Calculated properties

When p-type carriers in triclinic CsLiN2H4S2O6 (space group P-1, No. 2) is calculated with r²SCAN + SOC (remark: The holes are so heavy that they may hop rather than move in bands, which the calculation assumes), the Seebeck coefficient at 300 K and a carrier concentration of 1e+18 cm⁻³ is 722 μV/K, the Seebeck coefficient at 300 K and a carrier concentration of 1e+19 cm⁻³ is 524 μV/K, the Seebeck coefficient at 300 K and a carrier concentration of 1e+20 cm⁻³ is 326 μV/K and the Seebeck coefficient at 300 K and a carrier concentration of 1e+21 cm⁻³ is 131 μV/K. When orthorhombic Ba2LaInSe5 (space group Cmc2_1, No. 36) is calculated with r²SCAN+rVV10 and r²SCAN (remark: signs depend on the cell's orientation), the piezoelectric coefficient d15 is 1.6 pC/N, the piezoelectric coefficient d24 is 9.6 pC/N, the piezoelectric coefficient d31 is -0.6 pC/N, the piezoelectric coefficient d32 is 8.9 pC/N and the piezoelectric coefficient d33 is -5.9 pC/N. When Al3Sn(BO3)4 (space group R32) is calculated with r²SCAN, the average on-site IFC (Al) is 309 N/m, the average on-site IFC (Sn) is 152 N/m, the average on-site IFC (B) is 627 N/m and the average on-site IFC (O) is 366 N/m. We ran r²SCAN+rVV10 on amorphous 58.7In2O3–28.6SiO2–12.7SnO2 (mol%) (remark: a learned potential made the glass) and found that its harmonic phonon specific heat at 500 K is 0.462 J g⁻¹ K⁻¹ and its harmonic phonon specific heat at 600 K is 0.478 J g⁻¹ K⁻¹. When Fe7Ni2 (space group P-31m) is calculated with r²SCAN+rVV10, the average volume per atom is 11.6 Å^3/atom. We ran r²SCAN+rVV10 on orthorhombic In2SnBi (space group Pmmn, No. 59) and found that its real relative permittivity (n² − k²) at 633 nm is -30 and its imaginary part of the dielectric constant at a wavelength of 633 nm is 29. When orthorhombic MnSeI (space group Pmmn, No. 59) is calculated with r²SCAN+rVV10, the magnetic polarization J is 0.56 T and the spin polarization at the Fermi level is 100 %. When the O_i defect in dolomite-type MgSn(BO3)2 (at the defect's most favorable μ limit) is calculated with r²SCAN with HSE06 band edges (remark: further charges may be stable), the formation energy for EF in the middle of the band gap is 3.90 eV. We ran r²SCAN+U on Mg2Ni3O8 (space group C2/m) (at 300 K) and found that its lattice contribution to the thermal conductivity is 25 W/mK, its lattice thermal conductivity κl in the absence of isotopic disorder is 26 W/mK, its lattice thermal conductivity κL for 100 nm grains is 14 W/mK, its phonon thermal diffusivity Dph is 8.4 mm²/s, its constant-volume volumetric heat capacity ρc_v is 2.96 MJ/(m³ K) and its mode-heat-capacity-weighted average anharmonic linewidth as a percentage of frequency is 0.77. We ran r²SCAN with HSE06 band edges on Na on Au's site in NaAu(IO3)4 (space group P1) (in equilibrium with the phases into which the crystal would decompose) (remark: further charges may be stable) and found that its ΔEf(q = 0) with the Fermi energy at the VBM is 1.51 eV, its ΔEf(q = -1) with the Fermi energy at the VBM is 3.63 eV and its ΔEf(q = -2) with the Fermi energy at the VBM is 5.41 eV. When Mo3Ru (space group Pm-3n) is calculated with r²SCAN, the imaginary dielectric function ε2 (interband only) at 0.5 eV is 190, the imaginary dielectric function ε2 (interband only) at 0.75 eV is 123, the imaginary dielectric function ε2 (interband only) at 1 eV is 66, the imaginary dielectric function ε2 (interband only) at 1.25 eV is 51, the imaginary dielectric function ε2 (interband only) at 1.5 eV is 48 and the imaginary dielectric function ε2 (interband only) at 2 eV is 37. When Ca(HF2)F (space group Cmce) is calculated with HSE06, the calculated bandgap is 9.89 eV. When Sc12ZnIn3 (space group P4/mmm) is calculated with r²SCAN, the average volume per atom is 22.7 Å^3/atom. We ran r²SCAN on La3Ni4P4 (space group Immm) and found that its formation energy is -1.17 eV/atom. When monoclinic BaP3 (space group P2_1/c, No. 14) is calculated with r²SCAN + SOC, the intrinsic electrical conductivity divided by the relaxation time at 900 K is 0.00086 ×10¹⁸ per Ω m s. We ran r²SCAN on orthorhombic Ba2CdGe3 (space group Fmmm, No. 69) and found that its total magnetic moment per atom is 0.00 μ_B/atom. We ran r²SCAN on a (100)-oriented surface of tetragonal CuCrSnS4 (space group P4_122, No. 91) and found that its surface energy γ is 0.72 J m-2. When Bi12CoO20 sillenite is calculated with r²SCAN+U, the energy separation between the spin-up and spin-down valence band maxima is 0.24 eV and the opposite-spin conduction band edge above the CBM is 1.30 eV. When amorphous 48.3ZrO2–19.3Ta2O5–18.6Nb2O5–13.8GeO2 (mol%) is calculated with r²SCAN with HSE06's shift (remark: a learned potential made the glass), the calculated band gap energy by the Tauc method is 4.513 eV and the refractive index (633 nm) is 2.109. We ran r²SCAN+U on AgCo(SO4)2 (space group C2/m) and found that its ħω_p is 0.39 eV, its root-mean-square Fermi velocity is 0.99 ×10⁵ m/s, its product of resistivity and mean free path is 335 ×10⁻¹⁶ Ω m², its lowest Drude plasma frequency is 0.25 eV, its largest intraband plasma frequency is 0.46 eV and its electrical resistivity times electron mean free path (ρ·λ) for transport along the best axis is 247 ×10⁻¹⁶ Ω m². When Lu3Si5 on Si(111), with segregated B is calculated with r²SCAN, the interfacial energy is 0.45 J m-2. When a (100)-oriented surface of tetragonal NbPd4 (space group I4/m, No. 87) (6.2 Å thick film) is calculated with WC, the calculated bandgap is 0.00 eV. When monoclinic BiInBr4 (space group C2/c, No. 15) is calculated with r²SCAN+rVV10, the average volume of bismuth atoms by Bader partitioning is 22.1 Å^3, the average volume of indium atoms by Bader partitioning is 31.7 Å^3 and the average volume of bromine atoms by Bader partitioning is 38.6 Å^3. We ran r²SCAN+U shifted to the HSE06 gap on cubic perovskite KUO3 and found that its direct absorption edge (α = 10 μm⁻¹) is 5.09 eV, its linear absorption coefficient (direct transitions, 589 nm) is 0.00 per μm and its photovoltaic efficiency limit of a 0.5 μm film from direct optical transitions is 0.0 %. When cubic strontium nitrate (space group Pa-3, No. 205) is calculated with HSE06, the ε_inf is 2.42, the refraction index is 1.56, the n_max − n_min is 0.000, the normal-incidence reflectance below the band gap is 0.047 and the high-frequency polarizability α∞ is 8.98 Å³ per formula unit. Experiment gives it an electronic permittivity of 2.46 and a refractive index of 1.587 (powder, at 589 nm, grain immersion). When rhombohedral MgZn3STe3 (space group R3m, No. 160) is calculated with LDA, the formation energy is -0.44 eV/atom. We ran Boltzmann equation in r²SCAN+rVV10 on cubic Ba4HfAs4 (space group P-43n, No. 218) (temperature: 300) and found that its average lattice thermal conductivity at 300 K from the Boltzmann transport equation with r2SCAN is 0.97 W/mK, its κ_lat along the lowest-conductivity axis (T = 300 K, BTE, r²SCAN) is 0.97 W/mK, its ratio of largest to smallest principal lattice thermal conductivity at 300 K from the phonon Boltzmann equation at the r²SCAN level is 1.00, its mean relative phonon linewidth at 300 K (dispersion-corrected r2SCAN) is 2.5 % and its relative coherence contribution to the lattice thermal conductivity at 300 K (dispersion-corrected r2SCAN) is 26 %. When tetragonal AgCuIn2Se4 (space group I-42m, No. 121) is calculated with HSE06, the calculated bandgap is 0.63 eV. When AgCuIn2Se4 (alloy, I-42d) is measured, the band gap is 1.09 eV (film, 300 K, optical transmission). We ran r²SCAN with HSE06 band edges on Pt vacancy in Li2Pt(IO3)6 (space group P3) (in equilibrium with the phases into which the crystal would decompose) and found that its ΔEf(q = +3) with the Fermi energy at the VBM is 1.25 eV, its ΔEf(q = +2) with the Fermi energy at the VBM is 1.91 eV, its ΔEf(q = +1) with the Fermi energy at the VBM is 2.87 eV, its ΔEf(q = 0) with the Fermi energy at the VBM is 3.17 eV and its ΔEf(q = -1) with the Fermi energy at the VBM is 4.57 eV. When La2Cu2In (space group Cmmm) is calculated with r²SCAN, the hyperbolic bandwidth is 0.00 eV and the mean interband ε″ (800–2500 nm) is 38. We ran r²SCAN with HSE06 band edges on O vacancy in LaV2O6(IO3) (space group Pbcm) (site 4d at 0.48 1.0 0.25) and found that its luminescence band width at 300 K for capture of an electron by the defect with charge +1 is 0.55 eV. We ran r²SCAN+rVV10 on tetragonal BaSr3Pt (space group I4mm, No. 107) and found that its Fermi-level density of states is 0.59 per eV per atom.